Calculated properties

At the GGA-PBE level, PrSiB$_{3}$ (space group Cmmm) (remark: 4f moments left out) shows a net magnetization of 0.00 μB per atom.

At the PET-OMat-S (machine-learned potential) level, a Ni$_{\mathrm{Ge}}^{0}$ center in NiPdGe (space group P4/nmm) (24-atom cell, from the pure elements) shows a formation energy of 2.05 eV.

At the r²SCAN level, Tl$_{3}$Lu (space group Pm-3m) shows a crystallographic density D$_{x}$ of 12.67 g/cm³, a decomposition energy ΔE$_{d}$ (compound minus competing phases) of 11 meV atom⁻¹, an atomization energy per atom of 2.81 eV/atom and a density of states at the Fermi energy of 0.48 per eV per atom.

According to GGA-PBEsol, Li4MgZn3As4 (space group P-43m) has a mean atomic volume of 17.6 Å³ per atom.

At the r²SCAN level, UAs (space group R-3m) (remark: the magnetic order is undecided) shows a maximum on-site magnetic moment of 2.45 μ_B, a magnetization of 0.64 T, a magnitude of the spin polarisation of the Fermi-level density of states of 60 % and an energetic preference for ferromagnetism over the lowest-lying alternative ordering of 0.0 meV per magnetic atom. In the lab, UAs (Fm-3m) shows an ordered moment of 2.2 μB (for U).

At the DFT-LDA level, a sheet of BiSbS3 (space group C2/m) (2 layers) shows a cleaving energy of 0.38 J/m^2.

At the r²SCAN level, ReO$_{2}$ (space group Pbcn) shows a spin polarisation of the current along its most favourable direction of 0.0 %, a maximum altermagnetic spin splitting of 0.00 eV and an average altermagnetic (AM) splitting of opposite-spin bands of 0.000 eV.

At the GGA-PBEsol level, rhombohedral YOF (space group R-3m) (at 2.5 GPa) shows a ΔV/V$_{0}$ of -1.618 %.

At the r²SCAN level, Al$_{2}$BaGe$_{2}$ (space group P-3m1) shows a crystallographic density D$_{x}$ of 4.50 g/cm³, a decomposition energy ΔE$_{d}$ (compound minus competing phases) of 17 meV atom⁻¹, an atomization energy per atom of 3.87 eV/atom and a density of states at the Fermi energy of 0.07 per eV per atom.

According to a study of an altermagnet's splitting in HSE06 (with PBEsol's k-mesh correction), MnNi$_{2}$F$_{6}$ (space group P4$_{2}$/mnm) (remark: from a coarse k-mesh) has an average altermagnetic splitting ⟨ΔE⟩ from HSE06 of 0.060 eV.

At the r²SCAN level, Sm2ZnSb4 (space group P-4m2) shows a mean atomic volume of 27.1 Å³ per atom.

At the GGA-PBEsol level, B2 AlIr (space group Pm-3m) (at 5 GPa) shows a lattice parameter a of 2.971 Å, a crystallographic density D$_{x}$ of 13.87 g/cm³, a mean NN distance of 2.573 Å, a distance from iridium to the closest atom in its first coordination shell of 2.573 Å, a longest Ir–X distance (X = first-shell neighbor) of 2.573 Å and a ΔV/V$_{0}$ of -1.902 %. Measurements on AlIr (Pm-3m) at ambient pressure find a = 2.987 Å. Measurements on AlIr (Pm-3m) at ambient pressure find a density of 13.709 g/cm³ (X-ray).

According to GGA-PBE, Hf2TaWTe2 (space group P4mm) has a net magnetization of 0.00 μB per atom.

According to MACE-MPA-0 (machine-learned potential), AlB2-type HfB$_{2}$ (+4.5% shear strain between [1-100] and [11-20]) has an E(ε) − E(0) of 14.83 meV atom⁻¹ and a τ$_{shear}$ of 10.57 GPa.

At the DFT-LDA level, a free-standing 2D crystal of PbFI (under +1.5% of biaxial strain in its plane) shows an ionization potential of 6.66 eV.

At the linear response in PBEsol level, Ru$_{2}$BaP$_{2}$ (space group I4/mmm) shows an electron-phonon mass enhancement parameter λ of 0.21.

At the GGA-PBEsol level, ordered ScSe$_{0.5}$S$_{0.5}$ (space group P4/mmm) shows a mean atomic volume of 18.3 Å³ per atom.

According to r²SCAN, NbCrSi (space group P-62m) has a crystallographic density D$_{x}$ of 6.53 g/cm³, an atomization energy per atom of 5.33 eV/atom and a density of states at the Fermi energy of 0.48 per eV per atom. In the lab, it shows a density of 6.6 g/cm³ (Fe2P type, direct density measurement).

At the PBE+D3(BJ) level, a free-standing 2D crystal of TaHfSe$_{2}$Te$_{2}$ (space group Pm) (2 layers) shows a cleaving energy of 0.58 J/m^2.

According to GGA-PBE, hexagonal WN (space group P-6m2) has a DOS near E$_{F}$ (about ±0.2 eV) of 0.510 states/eV per atom, a Fermi velocity averaged over the Fermi surface of 7.106 10⁵ m/s, an isotropically averaged Drude plasma energy of 8.325 eV, an intraband plasma frequency ω$_{p}$ (E ∥ ab) of 8.102 eV, a ħω_p,c of 8.754 eV and a directionally averaged resistivity–mean free path product of 5.272 10⁻¹⁶ Ω m².

According to GGA-PBEsol, an O$_{\mathrm{N}}$ center in ZrN (space group P-3m1) (1 in 18) has a substitution energy E$_{sub}$ of -1.61 eV.

At the r²SCAN level, PdNdAs (space group P6$_{3}$/mmc) shows a crystallographic density D$_{x}$ of 8.40 g/cm³, a decomposition energy ΔE$_{d}$ (compound minus competing phases) of -27 meV atom⁻¹ and a density of states at the Fermi energy of 0.28 per eV per atom.

At the HSE level, K2Ge2O5 (space group P-43m) shows a calculated min. direct gap of 5.20 eV.

At the r2SCAN+U level, CoPbF$_{6}$ (space group R-3) shows a crystallographic density D$_{x}$ of 5.68 g/cm³ and a decomposition energy ΔE$_{d}$ (compound minus competing phases) of 10 meV atom⁻¹.